Calculated properties

TaNbRu₄Pt₂ (I4/mmm)
functional: HISS
cell volume per atom: 14 A^3/atom

Ba4Pt (P2/m)
functional: r²SCAN+rVV10
Ba 5d PDOS at EF (states/eV/Ba atom): 0.49
Pt 5d PDOS at EF (states/eV/Pt atom): 0.030

Ca2CrTaO6 (I4/m)
functional: r²SCAN+U shifted to the HSE06 gap
optical absorption edge at 1 μm⁻¹ (direct transitions only): 4.80 eV
calculated energy difference ΔE (absorption onset minus band gap): 0.75 eV
optical absorption edge at 10 μm⁻¹ (direct transitions only): 4.98 eV
linear absorption coefficient (direct transitions, 589 nm): 0.00 per μm
photovoltaic efficiency limit of a 0.5 μm film from direct optical transitions: 0.0 %

TmCd₂SbO₆ (R3)
functional: r²SCAN shifted to the HSE06 gap
remark: 4f levels left out
optical absorption edge at 1 μm⁻¹ (direct transitions only): 4.11 eV
calculated energy difference ΔE (absorption onset minus band gap): 0.64 eV
optical absorption edge at 10 μm⁻¹ (direct transitions only): 4.68 eV
linear absorption coefficient (direct transitions, 589 nm): 0.00 per μm
photovoltaic efficiency limit of a 0.5 μm film from direct optical transitions: 0.1 %

CaIr2GaP (P4/nmm)
functional: DFT-r2SCAN
interband contribution to ε2 at 3 eV: 12
interband contribution to ε2 at 5 eV: 6.8

Ca₃Pt₂Ag (P4/mmm)
functional: DFT-r2SCAN
unscreened Drude plasma energy: 5.16 eV
lowest unscreened intraband plasma energy over electric-field directions: 4.98 eV
lowest plasmon frequency: 10.37 eV
plasmonic figure of merit −ε′/ε″ at 633 nm: 1.3
solar absorptance of an opaque sample: 33 %
visible transmittance T_vis at a film thickness of 10 nm: 39 %

ZrTaIr2 (Amm2)
functional: DFT-r2SCAN
zirconium electric field gradient (Vzz): 5.24 ×10²¹ V/m²
EFG asymmetry parameter η at the Zr site: 0.59
Zr quadrupolar coupling magnitude: 22.3 MHz
highest zero-field quadrupole resonance frequency of the Zr nuclei: 6.32 MHz
tantalum electric field gradient (Vzz): 3.70 ×10²¹ V/m²

ScTaO₃S (P-1)
functional: r²SCAN+rVV10
ρ_calc: 6.09 g/cm^3
E_coh: 6.98 eV per atom

SrMgTe₂ (R-3m)
functional: r²SCAN+rVV10
strontium electric field gradient (Vzz): -0.75 ×10²¹ V/m²
EFG asymmetry parameter η at the Sr site: 0.00
Sr quadrupolar coupling magnitude: 5.51 MHz
highest zero-field quadrupole resonance frequency of the Sr nuclei: 0.918 MHz
magnesium electric field gradient (Vzz): 0.178 ×10²¹ V/m²
EFG asymmetry parameter η at the Mg site: 0.00

Nb₂PdPt₉ (P4/mmm)
functional: DFT-r2SCAN
⟨q_Bader⟩(Nb): 1.74 e
⟨q_Bader⟩(Pd): 0.08 e
⟨q_Bader⟩(Pt): -0.40 e

Mg₂Au₃Al₂ (C2/m)
functional: DFT-r2SCAN
plasma frequency: 6.93 eV
rms band velocity at the Fermi level: 10.2 ×10⁵ m/s
λ × ρ0: 11.0 ×10⁻¹⁶ Ω m²
minimum plasma frequency: 6.80 eV
max. plasma freq.: 7.19 eV
ρ × λ (best axis): 10.2 ×10⁻¹⁶ Ω m²

Zn₁₂In (I4/mmm)
functional: DFT-r2SCAN
⟨q_Bader⟩(Zn): -0.02 e
⟨q_Bader⟩(In): 0.29 e

CaGeO₃ garnet
functional: DFT-r2SCAN
high-frequency edge of the phonon DOS: 822 cm-1
average phonon frequency ⟨ω⟩: 381 cm-1
Debye temp. (from avg. phonon frequency): 731 K
width of the widest forbidden frequency range between phonon bands: 69 cm-1
energy of zero-point lattice vibrations: 70.9 meV atom⁻¹
cV(298 K): 0.579 J/(g K)

PbNpIrO₆ (P-31c)
functional: DFT-r2SCAN
ab-plane effective electron mass: 6.0 m_e
electron m* (∥ c): 3.3 m_e

SiGe₃C (Imm2)
functional: DFT-PBEsol
cell volume per atom: 17 A^3/atom

Ti₇NbC₄ (R3m)
functional: GFN1-xTB (tight binding)
bulk modulus B: 199 GPa

Ba4SrFeSb2O12 (Aea2)
functional: r²SCAN+U
cell volume per atom: 15 A^3/atom

Ca₅Cr₃O₁₃ (P1)
functional: r²SCAN+U
C24: -1.0 GPa
C25: -1.9 GPa
C26: -1.6 GPa
C34: 3.3 GPa
C35: 0.2 GPa
C36: 1.3 GPa

C12H6N4 (P-1)
functional: r²SCAN+rVV10
C24: 3.9 GPa
C25: -1.8 GPa
C26: 0.2 GPa
C34: 13.3 GPa
C35: -22.6 GPa
C36: 2.9 GPa

TaOs₃Be₈ (P3m1)
functional: DFT-r2SCAN
DOS at EF with SOC: 0.22 per eV per atom
cohesive energy including spin-orbit coupling: 5.51 eV per atom

Li₃Mg₂WO₆ (C2/m)
functional: r²SCAN+U
absolute local spin moment on W including SOC: 0.42 μB

La2InSbTe6 (Cm)
functional: HSE06+D3(BJ)
E_f: -0.9 eV per atom

K2CeCdO4 (P2/m)
functional: DFT-r2SCAN
E above hull: 23 meV atom⁻¹
E_coh: 4.54 eV per atom
ρ_calc: 5.08 g/cm^3

C2N2O6S2 (C2/c)
functional: TASK
calculated energy band gap: 4.6 eV

Cs₂LiSb (F-43m)
functional: DFT (LDA)
calculated energy band gap: 1.0 eV

Rh₀.₂₅Ga₁.₇₅Se₃ (Cc), random alloy
functional: DFT-HSE06
calculated energy band gap: 0.7 eV

Nb₇Cu (I4/mmm)
functional: DFT-r2SCAN
DOS near EF (about ±0.2 eV): 1.007 states/eV per atom

Ag4InF8 (R-3m)
functional: DFT-r2SCAN
shortest In–F distance: 2.11 Å
shortest Ag–F distance: 2.18 Å

FeIn₈(PF₆)₇F₆ (P1)
functional: DFT-r2SCAN
cell volume per atom: 15 A^3/atom

NbBr₄ (C2/m)
functional: r²SCAN+rVV10
C44: 7.5 GPa
C55: 5.2 GPa
C66: 8.0 GPa
C15: -3.0 GPa
C25: 0.8 GPa
C35: 0.2 GPa

Fe₂Co₉Pd (P3m1), uniaxially strained by +2% along [0001]
functional: EAM (force field)
cell volume per atom: 12 A^3/atom

InBr (Fm-3m)
functional: DFT-HSE06
calculated energy band gap: 1.9 eV
experiment: InBr (Cmcm): band gap 2.13 eV (single crystal, 2 K, wavelength-modulated absorption)